Computed values

[DFT-r2SCAN] (111)-oriented Hf4GaSi surface (P4/mcc): work function Φ = 3.9 eV
[DFT-r2SCAN] Ti2TaPt5 (Ibam): electric field gradient (EFG) Vzz at titanium nuclei = 0.66 ×10²¹ V/m², electric field gradient asymmetry η at the titanium nucleus = 0.48, unsigned quadrupole coupling constant (QCC) of Ti = 3.97 MHz, Ti NQR frequency ν_NQR (highest line) = 0.830 MHz, electric field gradient (EFG) Vzz at tantalum nuclei = 13.3 ×10²¹ V/m²
[r²SCAN+rVV10] BI3 (P63/m), (10-11) surface: surface energy = 0.1 J/m2
[r²SCAN+rVV10] RuSi(110) covered by PbZrO3(100): W_sep = 1.03 J/m2, minimum interfacial distance = 1.73 Å, interface dipole potential = -1.11 eV
[DFT-r2SCAN] Na2AgPdBr6 (P1): mean Pd spin magnetic moment including the spin polarization it induces = 0.99 Bohr magnetons
[r²SCAN+U] V4O7 (P-1), neutral V vacancy, site 2i at 0.19 0.1 0.26, V-rich: defect formation enthalpy ΔHf = 4.2 eV
[DFT-PBEsol] Li2Sr2PSb (P-6m2) (remark: without LO-TO splitting): highest optical phonon frequency at Γ = 435 1/cm
[r²SCAN+rVV10 shifted to the HSE06 gap] Na2SrP2S6·8H2O (C2/c): n∞ = 1.85, clamped-ion dielectric permittivity ε(∞) = 3.42, n at 589 nm = 1.89, long-wavelength Δn = 0.050, birefringence value (Δn) at λ = 589 nm = 0.052, constringence = 26
[DFT-r2SCAN] Mg8Pd2Ag (Cm): Mg–Pd nearest-neighbor distance = 2.67 Å, Mg–Ag nearest-neighbor distance = 2.77 Å
[DFT-HSE06] C3H7KN8O4 (P-1): computed smallest valence-to-conduction band separation at the same k-point = 4.29 eV, computed Eg (with SOC) = 4.29 eV
[r²SCAN+rVV10] Bi4Te5Se (C2/m): optical reflectivity R at 450 nm = 60 %, optical reflectivity R at 550 nm = 54 %, optical reflectivity R at 633 nm = 56 %, optical reflectivity R at 650 nm = 56 %
[DFT-r2SCAN] Al8BiAs7 (F-43m): shear modulus of elasticity = 42 GPa, E = 105 GPa
[r²SCAN+rVV10 with HSE06 band edges] stibnite Sb2S3 (Pnma), O substituting for S, 4c lattice site at (0.2, 0.25, 0.31) in reduced coordinates (remark: further charges may be stable): PL FWHM (300 K, hole capture, initial charge -2) = 0.35 eV
[DFT-HSE06] In3Ga2P5 (Cm), Al substituting for In (site 1 of 3), 1-in-9 replacement: computed widest DOS gap near the Fermi level EF = 1.933 eV, computed occupied-unoccupied gap = 1.933 eV
[r²SCAN+rVV10] Ca2GeBr6 (P-31m): average phonon frequency of the Ca atoms = 179 1/cm, average phonon frequency of the Ge atoms = 110 1/cm, average phonon frequency of the Br atoms = 96 1/cm
[DFT-r2SCAN] V12CuAl3 (Pmmm): 3d-projected electron count per V site in the occupied bands = 4.0, vanadium 3d band centre (filled states only, Fermi level at zero) = -1.49 eV, 3d-projected electron count per Cu site in the occupied bands = 9.6, copper 3d band centre (filled states only, Fermi level at zero) = -3.84 eV, 3p-projected electron count per Al site in the occupied bands = 2.6, aluminum 3p band centre (filled states only, Fermi level at zero) = -2.70 eV
[DFT-r2SCAN] Ag5BiSe4 (C2/m): 4d-projected electron count per Ag site in the occupied bands = 9.8, centroid of the occupied Ag 4d PDOS (E_VBM = 0) = -4.17 eV, 6s-projected electron count per Bi site in the occupied bands = 2.0, centroid of the occupied Bi 6s PDOS (E_VBM = 0) = -10.92 eV, 6p-projected electron count per Bi site in the occupied bands = 2.3, 4p-projected electron count per Se site in the occupied bands = 4.8
[DFT-r2SCAN] MnTiN (P4/mmm): density ρ = 5.95 g/cm3, E_compound − E_competing phases = 58 meV atom⁻¹, crystal binding energy relative to isolated atoms = 5.47 eV atom⁻¹, electronic DOS g(EF) = 0.53 per eV per atom
[r²SCAN with spin–orbit coupling] K2ZrGe2O7 (C2/c), CB electrons: Seebeck coefficient at 300 K and a carrier concentration of 1e+18 cm⁻³ = -407 uV/K, Seebeck coefficient at 300 K and a carrier concentration of 1e+19 cm⁻³ = -216 uV/K, Seebeck coefficient at 300 K and a carrier concentration of 1e+20 cm⁻³ = -72 uV/K, Seebeck coefficient at 300 K and a carrier concentration of 1e+21 cm⁻³ = -41 uV/K
[PET-OMAD-S (machine-learned potential)] SrSc2Se4 (Fd-3m): lowest zone-centre optic mode frequency (negative when imaginary) = 54.76 1/cm
[r²SCAN+rVV10 with HSE06 band edges] BaZrO3(100) on a Ba3V2O8(0001) substrate: VBM of BaZrO3 relative to Ba3V2O8 = 1.28 eV, CBM of BaZrO3 relative to Ba3V2O8 = 0.617 eV
[r²SCAN+rVV10] GdAg14Cd6GaSn6Te14Se14 (P1) (remark: the magnetic order is undecided): largest atom-resolved magnetic moment = 7.00 Bohr magnetons, μ0M = 0.05 T, FM stabilisation energy against the most favourable competing order = 0.0 meV per magnetic atom
[DFT-r2SCAN] CsMo3S3 (P63/m), (0001) surface, 4.4 Å film: surface IP = 4.2 eV
[DFT-r2SCAN] GaAl3N4 (I-42m): computed Eg (direct) = 3.989 eV; vs experiment: Al0.75Ga0.25N (alloy, wurtzite, P63mc): band gap = 5.25 eV (film, 300 K, deep-UV photoluminescence)
[DFT-r2SCAN] PdGaAl4 (I41/amd): electric field gradient (EFG) Vzz at palladium nuclei = -0.50 ×10²¹ V/m², electric field gradient asymmetry η at the palladium nucleus = 0.00, unsigned quadrupole coupling constant (QCC) of Pd = 8.04 MHz, Pd NQR frequency ν_NQR (highest line) = 2.41 MHz, electric field gradient (EFG) Vzz at gallium nuclei = 0.56 ×10²¹ V/m², electric field gradient asymmetry η at the gallium nucleus = 0.00
[DFT-r2SCAN] LaAgAl (Imm2): electric field gradient (EFG) Vzz at silver nuclei = 15.6 ×10²¹ V/m², electric field gradient asymmetry η at the silver nucleus = 0.15, electric field gradient (EFG) Vzz at aluminum nuclei = 0.72 ×10²¹ V/m², electric field gradient asymmetry η at the aluminum nucleus = 0.54, unsigned quadrupole coupling constant (QCC) of Al = 2.57 MHz, Al NQR frequency ν_NQR (highest line) = 0.733 MHz
[DFT-r2SCAN] BaRh3Si2 (Imma): unscreened plasma frequency = 3.78 eV, root-mean-square Fermi velocity = 5.39 ×10⁵ m/s, product of resistivity and mean free path = 19.6 ×10⁻¹⁶ Ω m², minimum unscreened plasma frequency = 2.39 eV, largest principal value of ωp = 5.51 eV, ρλ along the most favorable axis = 9.51 ×10⁻¹⁶ Ω m²
[PET-MAD-S 1.6 (machine-learned potential)] AlAg (P-3m1), superlattice period 4 + 4: bulk modulus = 88 GPa
[DFT-r2SCAN] Sr2YVO6 (C2/m): electron effective mass along [010] = 0.91 m_0, electron effective mass in a direction tilted 4 degrees from the c axis = 1.0 m_0, electron effective mass m* along a direction tilted 4° from the reciprocal axis a* = 2.3 m_0
[DFT-r2SCAN] RhPtAgSn (F-43m), Mössbauer signal from 119Sn nuclei: Sn isomer shift relative to CaSnO3 or SnO2 = 1.29 mm/s, tin quadrupole splitting Δ = 0.00 mm/s
[MACE-MPA-0 (machine-learned potential)] Y3Co (Cmcm): ΔHf = -0.1 eV atom⁻¹
[GFN1-xTB (tight binding)] B3GaN4 (P3m1): c13 = 116.7 GPa, c33 = 604.9 GPa, c44 = 163.6 GPa, VRH Poisson's ratio = 0.210, HV (empirical estimate) = 29.43 GPa, vL (polycrystal) = 10.85 km s⁻¹